Computed values

## HfRhPtAu [Pmmm, no. 47]
PBEsol+DMFT results
Sommerfeld coefficient: 0.704 mJ/(mol K²)

## Y2RhPtSi4 [Amm2]
DFT (r2SCAN) results
energy above the convex hull: 26 meV atom⁻¹
atomization energy per atom: 5.78 eV/atom
D(EF): 0.32 per eV per atom
bare electronic specific heat coefficient γ: 6.08 mJ/(mol K²)
calculated density: 6.83 g/cm^3
SOC-corrected formation energy: -1.020 eV/atom

## Pd7Pt2Bi2 [Imm2, no. 44]
DFT (r2SCAN) results
energy above the convex hull: 22 meV atom⁻¹
atomization energy per atom: 4.22 eV/atom
D(EF): 0.73 per eV per atom
bare electronic specific heat coefficient γ: 19.0 mJ/(mol K²)
calculated density: 13.54 g/cm^3
SOC-corrected formation energy: -0.119 eV/atom

## Ta3NbN4 [Pmm2]
PBEsol+DMFT results
Sommerfeld coefficient: 0.592 mJ/(mol K²)

## Ca2AgGa2 [C2/m]
DFT (r2SCAN) results
energy above the convex hull: 32 meV atom⁻¹
atomization energy per atom: 3.00 eV/atom
D(EF): 0.51 per eV per atom
bare electronic specific heat coefficient γ: 6.00 mJ/(mol K²)
calculated density: 4.59 g/cm^3

## LaNiSi [Fdd2]
PBEsol+DMFT results
Sommerfeld coefficient: 6.426 mJ/(mol K²)
lab value: LaNiSi (I41md): Sommerfeld coefficient = 8.88 mJ/(mol K²) (from the normal-state heat capacity, on a polycrystal)

## ZrNbC2 [R-3m, no. 166]
PBEsol+DMFT results
Sommerfeld coefficient: 3.116 mJ/(mol K²)

## ordered Ta2.5Nb0.5Mo2 [P4/mmm, no. 123]
DFT (r2SCAN) results
energy above the convex hull: 13 meV atom⁻¹
atomization energy per atom: 7.03 eV/atom
D(EF): 0.85 per eV per atom
bare electronic specific heat coefficient γ: 9.95 mJ/(mol K²)
calculated density: 13.56 g/cm^3
SOC-corrected formation energy: -0.164 eV/atom

## Hf6In2Al [P-62m, no. 189]
DFT (r2SCAN) results
energy above the convex hull: 50 meV atom⁻¹
atomization energy per atom: 5.39 eV/atom
D(EF): 0.57 per eV per atom
bare electronic specific heat coefficient γ: 12.15 mJ/(mol K²)
calculated density: 11.4 g/cm^3
SOC-corrected formation energy: -0.222 eV/atom

## Y6PtAu5 [Immm, no. 71]
DFT (r2SCAN) results
energy above the convex hull: 49 meV atom⁻¹
atomization energy per atom: 4.94 eV/atom
D(EF): 0.55 per eV per atom
bare electronic specific heat coefficient γ: 15.6 mJ/(mol K²)
calculated density: 10.44 g/cm^3
SOC-corrected formation energy: -0.995 eV/atom

## Cu2PbS2Te [Imm2, no. 44], at 1 GPa
PBEsol+DMFT results
Sommerfeld coefficient: 11.514 mJ/(mol K²)

## Np2AmO6 [P-3m1, no. 164]
r2SCAN+U results
energy above the convex hull: 6 meV atom⁻¹
D(EF): 0.26 per eV per atom
bare electronic specific heat coefficient γ: 5.49 mJ/(mol K²)
calculated density: 11.32 g/cm^3
electronic density of states N(EF) with SO coupling: 0.31 per eV per atom

## Er3NiAl3Ge2 [P-62m]
DFT (r2SCAN) results
energy above the convex hull: 0.0 meV atom⁻¹
D(EF): 0.42 per eV per atom
bare electronic specific heat coefficient γ: 8.82 mJ/(mol K²)
calculated density: 7.78 g/cm^3

## Sr2CaPd [Pnma, no. 62]
r2SCAN, harmonic results
ratio of the frequencies just above and just below the lowest phonon gap in r2SCAN (1 for a gapless spectrum): 1.09
E_ZPE (r2SCAN): 17.1 meV atom⁻¹
vibrational entropy S_vib at 298 K (r2SCAN): 192.0 J/(mol K)

## CsPuSF2 [Cmcm, no. 63]
DFT (r2SCAN) results
energy above the convex hull: 38 meV atom⁻¹
atomization energy per atom: 4.74 eV/atom
D(EF): 0.02 per eV per atom
bare electronic specific heat coefficient γ: 0.25 mJ/(mol K²)
calculated density: 6.02 g/cm^3
SOC-corrected formation energy: -2.993 eV/atom

## MgAl2SiN4 [Pmn2_1, no. 31]
PBEsol, harmonic results
PBEsol first phonon gap edge ratio (upper/lower, 1 if gapless): 1.02
zero-point vibrational energy calculated with PBEsol: 96.0 meV atom⁻¹
PBEsol vibrational entropy S_vib at 298 K: 87.2 J/(mol K)

## LaNi3Au2 [P6/mmm, no. 191]
DFT (r2SCAN) results
energy above the convex hull: 112 meV atom⁻¹
atomization energy per atom: 4.45 eV/atom
D(EF): 0.72 per eV per atom
bare electronic specific heat coefficient γ: 10.20 mJ/(mol K²)
calculated density: 11.62 g/cm^3
SOC-corrected formation energy: -0.352 eV/atom

## AuSe [I4/m, no. 87]
r2SCAN+rVV10 results
energy above the convex hull: 74 meV atom⁻¹
atomization energy per atom: 3.27 eV/atom
D(EF): 0.25 per eV per atom
bare electronic specific heat coefficient γ: 1.20 mJ/(mol K²)
calculated density: 9.69 g/cm^3
SOC-corrected formation energy: -0.007 eV/atom
lab value: AuSe (β, C2/m): formation enthalpy = -3.9 kJ/mol, or -0.02 eV/atom (298 K)

## LaZn2Al [Amm2, no. 38]
DFT (r2SCAN) results
energy above the convex hull: 73 meV atom⁻¹
atomization energy per atom: 3.01 eV/atom
D(EF): 0.30 per eV per atom
bare electronic specific heat coefficient γ: 2.88 mJ/(mol K²)
calculated density: 5.96 g/cm^3

## Mn [Fm-3m, no. 225]
PET-OMAD-S (machine-learned potential) results
average linear thermal expansion coefficient at room temperature: 13.01 ppm/°C
macroscopic Grüneisen parameter at room temperature: 2.914
Cp (300 K): 23.97 J/(mol K)
298.15 K entropy: 29.80 J/(mol K)
lab value: Mn (I-43m): linear thermal expansion coefficient = 23 10⁻⁶/K, Grüneisen parameter = 2.42 (expansion); Mn (Solid I): standard entropy = 7.65 cal/(mol K) (298 K); Mn (alpha, I-43m): heat capacity = 26.32 J/(mol K) (298 K)

## TiHf2B6 [P6/mmm]
PET-OMAD-S (machine-learned potential) results
minimum optical phonon frequency ω_min at the Γ point (imaginary modes negative): 175.8 cm-1
average linear thermal expansion coefficient at room temperature: 5.928 ppm/°C
macroscopic Grüneisen parameter at room temperature: 1.418
Cp (300 K): 146.25 J/(mol K)
298.15 K entropy: 118.80 J/(mol K)

## Mg6PdSn2 [P-62m, no. 189]
DFT (r2SCAN) results
energy above the convex hull: 43 meV atom⁻¹
atomization energy per atom: 2.63 eV/atom
D(EF): 0.34 per eV per atom
bare electronic specific heat coefficient γ: 7.29 mJ/(mol K²)
calculated density: 4.24 g/cm^3
SOC-corrected formation energy: -0.306 eV/atom

## CrRh4 [I4/m, no. 87], -3% biaxial strain in the (001) plane
PBEsol+DMFT results
Sommerfeld coefficient: 34.140 mJ/(mol K²)

## L10 NiPt [P4/mmm, no. 123]
PBEsol+DMFT results
Sommerfeld coefficient: 15.002 mJ/(mol K²)
lab value: Pt0.5Ni0.5 (alloy, disordered fcc, Fm-3m): Sommerfeld coefficient = 12.81 mJ/(mol K²) (polycrystal, disordered, low-temperature specific heat)